LaPt4In4 (P63/mmc) / DFT-r2SCAN / cell volume per atom 21.0 Å^3/atom
ordered TiPtNiIn₀.₅Al₀.₅ (P4̄m2, #115) / MACE-MPA-0 (machine-learned potential) / cell volume per atom 14.9 Å^3/atom
ordered AuAl₀.₅Ga₀.₅S₂ (I222, #23) / r2SCAN+D3(BJ) / cell volume per atom 21.3 Å^3/atom
CdTe0.257S0.743 (F-43m), random alloy / r2SCAN+rVV10 / cell volume per atom 27.2 Å^3/atom
tetragonal hafnia, (110)-plane biaxial strain: +3% / DFT-PBEsol / cell volume per atom 11.4 Å^3/atom; vs experiment: unstrained HfO2 (P21/c): volume = 11.53 Å³/atom (diffraction)
As₂S₂Se (R3m, #160), (0001)-plane biaxial strain: -0.5% / HSE06+D3 / cell volume per atom 20.9 Å^3/atom
KHg₂SeBr₈ (P1̄, #2) / r2SCAN+rVV10 / cell volume per atom 33.2 Å^3/atom
uranyl hydroxide (Pbca, #61) / r2SCAN+rVV10 / cell volume per atom 12.2 Å^3/atom; vs experiment: volume = 12.59 Å³/atom (diffraction)